Calculated properties

Mn2CoIr (space group I-4m2) by r2SCAN -> ρλ product along the least favorable axis 12.6 ×10⁻¹⁶ Ω m², transport spin polarization P_t 23 %
Sb6Y5Zr (space group C2/m) by r2SCAN+rVV10 -> 450 nm reflectance 40 %, 550 nm reflectance 41 %, 633 nm reflectance 42 %, 650 nm reflectance 42 %
Mg2O11P3V (space group P21/c) by r2SCAN+U -> energy above the hull (EAH) 75 meV atom⁻¹, density 3.12 g/cm3
Ba2MnO4 (space group I4/mmm) by r2SCAN+U -> c_v at 298 K 0.374 kJ/(kg K)
GeNiTm (space group Pnma) by r2SCAN -> interband ε_2 at 3 eV 12, interband ε_2 at 5 eV 9.2
SrTiO3/LaAlO3 heterojunction (substrate: LaAlO3(001)) by a dielectric-dependent hybrid + SOC (remark: this method failed a lab check: barrier for electrons) -> barrier height for electrons going from SrTiO3 to LaAlO3 1.863 eV
Mn2Co3Si (space group P63/mmc) by PBEsol -> magnetization M 0.0 μB/atom
FeLiMgO3 (space group Imm2), +1.5% uniaxial strain along [001] by DD-RSH-CAM -> calculated E_gap 5.3 eV
HgPo (space group Fm-3m) by HSE06+D3 -> magnetization M 0.0 μB/atom
BaBiVO5 (space group P-1) by r2SCAN -> energy above the hull (EAH) 0.0 meV atom⁻¹, energy of cohesion 5.41 eV atom⁻¹, density 5.74 g/cm3, energy of formation including the spin-orbit interaction -2.460 eV atom⁻¹
Mn3MoNbP5 (space group R3m) by r2SCAN+rVV10 -> ΔE_f -0.7 eV atom⁻¹
C8H14O4 (space group P1) by r2SCAN+rVV10 -> electron effective mass 7.80 m0
Al3CuSn2Y3 (space group P-62m) by r2SCAN -> real dielectric function ε_1(633 nm) 3.2, imaginary relative permittivity (2nk) at 633 nm 26
CrF16La16Ni7O24 (space group P-1) by r2SCAN+U (remark: the magnetic order is undecided) -> largest site-resolved magnetic moment 3.07 Bohr magnetons, saturation magnetization 0.08 T, ferromagnetic stabilization energy relative to the lowest competing magnetic order -51 meV per magnetic atom
Ca3Cl3S2SeTl3 (space group Cm), +1% uniaxial strain along [100] by rVV10 -> total energy per atom referenced to zero strain 0.360 meV atom⁻¹, stress along the uniaxial loading direction (positive for tension) 0.400 GPa
delta′-SrSiO3 (space group P21/c), Li on Sr's site, site 4e at 0.22 0.1 0.13 by r2SCAN with HSE06 band edges (remark: further charges may be stable) -> number of unpaired spins in charge state 0 1, number of unpaired spins in charge state -1 0.00
IrO6TaZn (space group P42nm) by r2SCAN (remark: without LO-TO splitting) -> highest phonon wavenumber at q = 0 (without LO–TO splitting) 837 1/cm
Nb2AlC MAX phase (space group P63/mmc) by r2SCAN+D3 -> bulk elastic modulus 192 GPa [measured: bulk modulus 208 GPa (powder, synchrotron X-ray diffraction in diamond-anvil cell)]
AuGaNi2 (space group P4/mmm), +2.4% biaxial strain in the (001) plane, other dimensions held by PBEsol (remark: without LO-TO splitting) -> highest phonon wavenumber at q = 0 (without LO–TO splitting) 217 1/cm
KYTe2 (space group R-3m) by HSE06 + SOC -> undoped conductivity σ along lattice vector a divided by scattering time τ at 900 K 0.00036 ×10¹⁸ per Ω m s, σ_cc/τ at zero doping and T = 900 K 0.00010 ×10¹⁸ per Ω m s
BaO8SnV2 (space group C2/m), conduction-band electrons by r2SCAN + SOC -> thermoelectric power at 300 K and a carrier density of 1e+18 cm⁻³ -721 μV/K, thermoelectric power at 300 K and a carrier density of 1e+19 cm⁻³ -523 μV/K, thermoelectric power at 300 K and a carrier density of 1e+20 cm⁻³ -325 μV/K, thermoelectric power at 300 K and a carrier density of 1e+21 cm⁻³ -131 μV/K
AgAuFePd (space group P4mm) by r2SCAN -> electric field gradient (EFG) V_zz at silver nuclei -0.75 ×10²¹ V/m², EFG asymmetry parameter η at the Ag site 0.00
LiPaS4V (space group Imma) by r2SCAN -> size of the spin moment per vanadium atom with spin-orbit interaction included 2.17 Bohr magnetons
Cu6TaVS8 (space group P-4m2) by r2SCAN (remark: signs depend on the cell's orientation) -> piezoelectric stress constant (e15) -0.10 C/m2, piezoelectric stress constant (e31) -0.10 C/m2
PdSiZr (space group Pnma), at 4 GPa by BEEF-vdW -> calculated E_gap 0.0 eV
AlS3O9Cl3 (space group P-3) by HSE06 -> calculated minimum vertical gap between the valence and conduction bands 6.30 eV
glassy C33H27Si27N13 (2.168 g/cm3) by r2SCAN+rVV10 (remark: a learned potential made the glass; this method failed its lab check; its conductivities tend to be low) -> AF thermal conductivity at 300 K 0.823 W/(m·K), thermal diffusivity (300 K) 0.444 mm²/s
CaIrO3 (space group R-3c) by r2SCAN -> electronic density of states at the Fermi level N(E_F) 0.32 per eV per atom
AsHfLaO6 (space group P21/c) by r2SCAN+rVV10 -> density 6.84 g/cm3, energy relative to competing phases 95 meV atom⁻¹, energy of cohesion 6.42 eV atom⁻¹
AlGa2In3P6 (space group P-4m2), on the lattice of In3Ga2AlAs6 by HISS -> calculated E_g (direct) 1.681 eV
C12H13N3O4S (space group P-1) by r2SCAN+rVV10 -> 2p orbital population per C atom (occupied states) 2.6, centre of gravity of the occupied C 2p states with respect to the top of the valence band -5.69 eV, 1s orbital population per H atom (occupied states) 0.7, centre of gravity of the occupied H 1s states with respect to the top of the valence band -6.03 eV, 2p orbital population per O atom (occupied states) 4.4, centre of gravity of the occupied O 2p states with respect to the top of the valence band -4.16 eV
orthorhombic Se2Si (space group Ibam), free holes by HSE06 + SOC -> peak relaxation-time-normalized power factor at 300 K 11 ×10¹⁰ W/(m K² s), peak relaxation-time-normalized power factor at 600 K 23 ×10¹⁰ W/(m K² s), peak relaxation-time-normalized power factor at 900 K 32 ×10¹⁰ W/(m K² s)